r2SCAN+rVV10 with HSE06 band edges gives γ-Ca2GeO4(101) with a 4H-CdBr2(0001) [4H polytype] overlayer a VBO (CdBr2 − Ca2GeO4) of -2.22 eV and a CBO (CdBr2 − Ca2GeO4) of -3.78 eV.
r2SCAN gives NiFe [Cmmm] a net magnetization of 1.80 μB per atom. In the lab, Fe0.5Ni0.5 (alloy, Fm-3m) shows a saturation moment per atom of 1.65 μB (magnetisation).
r2SCAN predicts that MgAuGa [P-62m] has a 5d-projected electron count per Au site in the occupied bands of 9.6, a normalized first moment of the occupied Au 5d projected density of states about EF of -5.47 eV, a 4s-projected electron count per Ga site in the occupied bands of 1.5, a normalized first moment of the occupied Ga 4s projected density of states about EF of -6.42 eV, a 4p-projected electron count per Ga site in the occupied bands of 2.8 and a normalized first moment of the occupied Ga 4p projected density of states about EF of -3.47 eV.
PBEsol predicts that Cs2SrPb2Se4 [C2/m] ((001) plane strained biaxially by -1.5%) (remark: doubtful) has a static εr of 12.1.
MS2 gives Ga3PAs2 [Imm2] (constrained to the Al3PAs2 lattice) a calculated band gap of 1.33 eV.
r2SCAN+rVV10 predicts that Pb3SnCl8 [C2] has a ΔE_hull of 51 meV atom⁻¹, a cohesion energy of 3.29 eV atom⁻¹, a mass density of 5.06 g/cm³ and a SOC-corrected formation energy of -1.270 eV atom⁻¹.
r2SCAN+U predicts that P2-NaCoO2 has an electron DOS mass mde of 4.2 m0, a 300 K effective density of conduction-band states NC of 2.2e+20 cm⁻³, an energy offset of the second conduction band from the first of 0.19 eV, a mh* of 3.3 m0, a density-of-states mass md* for holes of 11 m0 and an effective density of states in the valence band at room temperature of 8.6e+20 cm⁻³.
HSE06 gives GeH2Br2 [C2/m] (constrained to the GeH2Cl2 lattice) a calculated band gap of 3.19 eV.
r2SCAN+rVV10 gives non-crystalline As17Ge43Se40 (remark: a learned potential made the glass) a high-frequency dielectric constant ε∞ of 12.3 and a zero-frequency dielectric constant of 19.7.
r2SCAN gives Co2FeSi [P4/mmm] a PDOS(EF) of cobalt 3d orbitals per eV per atom of Co of 0.15, a PDOS(EF) of iron 3d orbitals per eV per atom of Fe of 0.33 and a PDOS(EF) of silicon 3p orbitals per eV per atom of Si of 0.20.
PET-OMAD-S+D3(BJ) (machine-learned potential) predicts that Cs2CaZn2Se3S [Cm] has a polycrystalline shear modulus in the Voigt-Reuss-Hill approximation of 21.33 GPa, a Hill-averaged Young's modulus of 52.77 GPa, a largest normal-mode wavenumber at the simulation cell's Brillouin-zone center of 264.4 cm-1, an excess enthalpy over a mechanical mixture of C2/m Cs2CaZn2S4 and C2/m Cs2CaZn2Se4 of 6.958 meV atom⁻¹, a polycrystalline Poisson's ratio ν (Hill average) of 0.237 and a polycrystalline longitudinal sound velocity of 3.527 km/s.
r2SCAN predicts that ZrGa2 [Cmmm] has a phonon energy at 50% accumulation of the 77 K electrical resistivity of 15 meV.
r2SCAN+rVV10 gives PbO [Pnma] a conduction-band effective mass of 0.32 m0.
r2SCAN predicts that PbAm2Si2S8 [Cc] has a saturation magnetization of 0.45 T.
r2SCAN+U+rVV10 predicts that CoC8O4F4·4H2O [P-1] has a shear elastic modulus of 15.6 GPa, an elastic modulus of 39.8 GPa, a Poisson's ratio (μ) of 0.28, a mass density of 2.27 g/cm³, an inverse volume compressibility of 22.8 GPa and a universal anisotropy index A^U of 3.8.
r2SCAN+rVV10 shifted to the HSE06 gap gives RbK2GeSe3 [C2/m] a direct absorption edge (α = 1 μm⁻¹) of 2.92 eV, a calculated absorption onset relative to the band gap of 0.05 eV, a direct absorption edge (α = 10 μm⁻¹) of 3.25 eV, a coefficient of direct absorption for 589 nm light of 0.00 per μm and an ideal solar cell efficiency η (thickness L = 0.5 μm, direct absorption) of 5.4 %.
r2SCAN predicts that Ca8MgPt2 [C2/m] has an avg. Bader vol. (Ca) of 20.2 Å3, an avg. Bader vol. (Mg) of 71.1 Å3 and an avg. Bader vol. (Pt) of 60.0 Å3.
r2SCAN+rVV10 predicts that ZrSbAs [Pnma] has a mass density of 7.46 g/cm³, an energy relative to the most stable decomposition products of 89 meV atom⁻¹, a cohesion energy of 4.76 eV atom⁻¹ and a DOS(EF) of 0.17 per eV per atom.
PBEsol+D3(BJ) gives a neutral Li interstitial in β-InSe [P63/mmc] (32-atom cell, Se-rich) (remark: doubtful: it includes the strain energy of another functional's geometry) a defect formation enthalpy ΔHf of -0.97 eV.
r2SCAN predicts that TiMoPt2 [P4/nmm] has a heat of formation of -0.64 eV atom⁻¹.
r2SCAN gives Y10NiAl3 [P6_3/mmc] an avg. Bader vol. (Ni) of 33.0 Å3 and an avg. Bader vol. (Al) of 37.6 Å3.
r2SCAN predicts that Ti4W2Ga3C3 [C2/c] has a ρλ product along the least favorable axis of 43.6 ×10⁻¹⁶ Ω m².
r2SCAN+rVV10 with HSE06 band edges predicts that monoclinic Gd3BiO3(20-1) with a B1 LiF(100) overlayer, lattice match 2 (remark: 4f levels left out) has a VBO (LiF − Gd3BiO3) of -8.61 eV and a CBO (LiF − Gd3BiO3) of 2.62 eV.
r2SCAN+rVV10 predicts that TlScSnS3 [Cmcm] has a NN Sc–S separation of 2.56 Å, a NN Sn–S separation of 2.58 Å and a NN Tl–S separation of 2.90 Å.
PBEsol gives In2GaPSb2 [Cm] a calculated band gap of 0.00 eV.
r2SCAN+rVV10 and r2SCAN predicts that Cd4Te3S [Pmn2_1] (remark: signs depend on the cell's orientation) has a piezoelectric stress coefficient e15 of 0.10 C m⁻², a piezoelectric stress coefficient e24 of 0.10 C m⁻², a piezoelectric stress coefficient e31 of 0.12 C m⁻², a piezoelectric stress coefficient e32 of 0.13 C m⁻² and a piezoelectric stress coefficient e33 of -0.19 C m⁻².
PBEsol gives RbK4AgSb2 [R-3m] a heat of formation of -0.39 eV atom⁻¹.
RPBE gives zircon-type HoVO4 a bulk modulus B of 117 GPa. When it is measured, the bulk modulus is 143 GPa (powder, high-pressure X-ray diffraction in argon).
evGW0@r2SCAN predicts that Na3In3SeS5 [P31m] has a calculated band gap of 3.14 eV.
r2SCAN+rVV10 predicts that CsRbSn2Sb2 [P3m1] has an in-plane (ab) electron effective mass of 0.11 m0 and a me*[001] of 0.16 m0.
r2SCAN+rVV10 predicts that Zn(C2H3O2)2·2H2O [C2/c] has a mass density of 2.02 g/cm³, an energy relative to the most stable decomposition products of 68 meV atom⁻¹ and a cohesion energy of 4.33 eV atom⁻¹.
HISS predicts that MgNbFe2 [Fm-3m] has a calculated band gap of 0.00 eV.